First-principles data

tetragonal CoCrGaO₄ in P4₁22, #91 was studied in HSE06, where its max abs(m) in Co atomic spheres equals 2.62 μB and its max abs(m) in Cr atomic spheres equals 2.46 μB.
triclinic O₂₄P₆Ta₃V in P1, #1 was studied in HSE06, where its max abs(m) in V atomic spheres equals 1.56 μB.
Within HSE06, NaMn2Mo2O10H3 in C2/m is found to have a max abs(m) in Mn atomic spheres of 4.25 μB.
Within HSE06, BaNi2(PO4)2 in R-3 is found to have a max abs(m) in Ni atomic spheres of 1.74 μB. In experiments on it, the ordered moment is 2 μB (for Ni, 4.2 K, neutron diffraction).
orthorhombic FeMnO₃ in Ibca, #73 was studied in HSE06, where its max abs(m) in Fe atomic spheres equals 4.03 μB and its max abs(m) in Mn atomic spheres equals 3.35 μB.
triclinic Cr₂O₂₄P₆SnV₃ in P1, #1 was studied in HSE06, where its max abs(m) in Cr atomic spheres equals 3.20 μB and its max abs(m) in V atomic spheres equals 1.51 μB.
monoclinic BaBr₈Cu₂Mn in C2/m, #12 was studied in HSE06, where its max abs(m) in Mn atomic spheres equals 4.45 μB and its max abs(m) in Cu atomic spheres equals 0.58 μB.
Within HSE06, orthorhombic CoF₆FrMg in Imma, #74 is found to have a max abs(m) in Co atomic spheres of 3.21 μB and a max abs(m) in F atomic spheres of 0.10 μB.
triclinic Ni₁₃O₄₂Sr₁₈ in P1, #1 was studied in HSE06, where its max abs(m) in Ni atomic spheres equals 2.02 μB and its max abs(m) in O atomic spheres equals 0.20 μB.
1:2 ordered perovskite barium nickel niobate was studied in HSE06, where its max abs(m) in Ni atomic spheres equals 1.75 μB. Experimentally, it has an ordered moment of 1.81 μB (for Ni, 2 K, neutron powder diffraction).
Within HSE06, orthorhombic F₄FeMn in Pnc2, #30 is found to have a max abs(m) in Mn atomic spheres of 4.23 μB and a max abs(m) in Fe atomic spheres of 3.50 μB.
Within HSE06, hexagonal Ba₃HfO₉Ru₂ in P6₃/mmc, #194 is found to have a max abs(m) in Ru atomic spheres of 1.33 μB and a max abs(m) in O atomic spheres of 0.11 μB.
Within HSE06, monoclinic CoF₈H₂Na₂ in C2/m, #12 is found to have a max abs(m) in Co atomic spheres of 0.89 μB.
Within HSE06, trigonal Ca₂Cl₉Cs₃In in P3̄m1, #164 is found to have a max abs(m) in In atomic spheres of 0.34 μB.
Within HSE06, tetragonal Cr₂GaO₆ in P4₂/mnm, #136 is found to have a max abs(m) in Cr atomic spheres of 1.64 μB and a max abs(m) in O atomic spheres of 0.23 μB.
monoclinic NiO₅Tc in C2/c, #15 was studied in HSE06, where its max abs(m) in Ni atomic spheres equals 1.74 μB and its max abs(m) in O atomic spheres equals 0.83 μB.
triclinic C₆H₁₂K₂MnN₈O₁₆ in P1̄, #2 was studied in HSE06, where its max abs(m) in Mn atomic spheres equals 4.26 μB.
monoclinic B₄Fe₃O₁₂Pu in C2, #5 was studied in HSE06, where its max abs(m) in Pu atomic spheres equals 4.45 μB, its max abs(m) in Fe atomic spheres equals 4.08 μB and its max abs(m) in O atomic spheres equals 0.12 μB.
Within HSE06, orthorhombic La₃MoO₇ in Pmn2₁, #31 is found to have a max abs(m) in Mo atomic spheres of 0.52 μB.
Within HSE06, monoclinic FeIrO₆Zn₂ in P2₁/c, #14 is found to have a max abs(m) in Fe atomic spheres of 3.97 μB, a max abs(m) in Ir atomic spheres of 0.82 μB and a max abs(m) in O atomic spheres of 0.10 μB.
monoclinic Cl₆CoIrK in C2, #5 was studied in HSE06, where its max abs(m) in Co atomic spheres equals 2.69 μB.
Within HSE06, cubic Cl₆CrCs₂Na in Fm3̄m, #225 is found to have a max abs(m) in Cr atomic spheres of 2.77 μB.
Within HSE06, monoclinic CrF₄Sr in C2/c, #15 is found to have a max abs(m) in Cr atomic spheres of 3.11 μB.
Within HSE06, rhombohedral bismuth ferrite in R3c, #161 is found to have a max abs(m) in Fe atomic spheres of 3.95 μB. In experiments on it, the ordered moment is 3.75 μB (R3c, for Fe).
Within HSE06, monoclinic I₆NbTi in C2/m, #12 is found to have a max abs(m) in Nb atomic spheres of 1.32 μB and a max abs(m) in Ti atomic spheres of 1.04 μB.
Within HSE06, monoclinic AlCrO₆Y₂ in P2₁/c, #14 is found to have a max abs(m) in Cr atomic spheres of 2.43 μB.
cubic CeCl₆Fr₂Li in Fm3̄m, #225 was studied in HSE06, where its max abs(m) in Ce atomic spheres equals 0.98 μB.
monoclinic Ba₂CuF₆ in C2/m, #12 was studied in HSE06, where its max abs(m) in Cu atomic spheres equals 0.82 μB.
rhombohedral B₂CaFe₂O₇ in R32, #155 was studied in HSE06, where its max abs(m) in Fe atomic spheres equals 3.72 μB.
triclinic CrO₂₄P₆W₃ in P1, #1 was studied in HSE06, where its max abs(m) in Cr atomic spheres equals 2.44 μB and its max abs(m) in W atomic spheres equals 0.43 μB.
Within HSE06, triclinic F₆PaPd in P1̄, #2 is found to have a max abs(m) in Pd atomic spheres of 0.80 μB.
rhombohedral CdCl₆Mn in R3̄m, #166 was studied in HSE06, where its max abs(m) in Mn atomic spheres equals 3.21 μB.